Simulation summary

ordered Mg0.25Zn0.75Te [I-42m]
functional: DFT-HSE06
theoretical minimum direct band gap: 2.45 eV
measured: Mg0.25Zn0.75Te (alloy, F-43m): band gap 2.4 eV (UV-vis-NIR transmittance)

CuAlSnSe4 (copper aluminum tin selenide) [Imma]
functional: DFT-r2SCAN
theoretical minimum direct band gap: 0.41 eV
theoretical E_g^SOC: 0.30 eV
measured: CuAlSnSe4 (tetragonal): band gap 1.9 eV

PbPaF6 (lead protactinium fluoride) [Fm-3m]
functional: DFT-r2SCAN
theoretical minimum direct band gap: 1.58 eV
theoretical E_g^SOC: 0.93 eV

RaAl2Si2O8 [P-3]
functional: DFT-HSE06
theoretical minimum direct band gap: 6.46 eV
theoretical E_g^SOC: 6.43 eV
theoretical smallest direct gap including spin–orbit coupling (SOC): 6.45 eV